Simulation summary

Formula	Space group	System	Theory	Remark	Result	measured
SrGaAlS4	P4/nbm, tetragonal	-	PET-OMat-S (machine-learned potential)	-	c44 18.13 GPa; ν (Hill average) 0.251; v_L (polycrystal) 4.451 km/s; aggregate shear-wave velocity V_S 2.568 km/s; Debye characteristic temperature from elastic data 293.1 K	-
Sc6TeSe4	C2/m	-	BEEF-vdW	-	near-Fermi-level density of states (DOS, window half-width ≈ 0.4 eV) 0.702 states/eV per atom	-
rhombohedral Ni3Se2(10-11)/tetragonal NbP(001)	-	-	r2SCAN+rVV10	-	smallest cross-interface atomic separation 2.45 angstrom	-
CoGaSn	F-43m	-	PBEsol	-	volume 16.7 Å^3/atom	-
PdSe	P63/mmc	-	rVV10	-	volume 19.4 Å^3/atom	PdSe (P42/mbc): volume = 19.50 Å³/atom (153 K, diffraction)
Ba2ZnAl7	P-4m2, tetragonal	-	WC	doubtful	near-Fermi-level density of states (DOS, window half-width ≈ 0.2 eV) 0.331 states/eV per atom	-
CrNiRh4Ga2	P4/mmm, tetragonal	-	r2SCAN	-	Cr magnetic moment 2.65 μB; Ni magnetic moment 1.10 μB; Rh magnetic moment 0.26 μB	-
ordered Sr0.5Ca1.5Ag3In	Pm, monoclinic	-	LDA	-	near-Fermi-level density of states (DOS, window half-width ≈ 0.4 eV) 0.535 states/eV per atom	-
Sr7Mn4O15	P21/c, monoclinic	calculated at 600 K	r2SCAN+U	-	frequency ω at which the normalized cumulative κ_L of 100 nm grains reaches 50% 54 1/cm; frequency ω at which the normalized cumulative κ_L of 100 nm grains reaches 90% 503 1/cm	-
tetragonal NbAs(101)/α-ThSiO4(100) stack	-	-	r2SCAN+rVV10 with HSE06 band edges	this method failed a lab check: a barrier's change between two metals on one substrate	φ_Bn 2.30 eV; φ_Bp 4.51 eV	-
tetragonal GeO2(100)/cubic GaN(100)	-	-	r2SCAN+rVV10	-	separation work 3.36 J/m^2; smallest cross-interface atomic separation 1.82 angstrom; potential step due to the interface dipole -1.04 eV	-
MgHPO3·6H2O	R3, rhombohedral	-	r2SCAN+rVV10	-	E_hull 7 meV atom⁻¹; cohesive energy E_c 3.94 eV atom⁻¹; volumetric mass density 1.77 g/cm³	-
In40O60 glass	-	Pd(In), site average	r2SCAN	the same calculation in HSE06 failed its lab check; a learned potential made the glass; only 3 of 6 sites gave a value	(-/2-) level relative to the valence band maximum 2.34 eV	-
LaCo2Zn2	C2/m, monoclinic	-	r2SCAN	-	DOS at E_F 0.51 per eV per atom	-
ordered Mg0.75Cd0.25Te	P-4m2, tetragonal	hole transport	r2SCAN with spin–orbit coupling	-	S (300 K, doping 1e+18 cm⁻³) 526 μV K⁻¹; S (300 K, doping 1e+19 cm⁻³) 331 μV K⁻¹; S (300 K, doping 1e+20 cm⁻³) 152 μV K⁻¹; S (300 K, doping 1e+21 cm⁻³) 44 μV K⁻¹	-
TlPbI2Br	Pmmm, orthorhombic	at a pressure of 2 GPa	LDA	-	hole effective mass (harmonic mean over directions) 0.276 m₀	-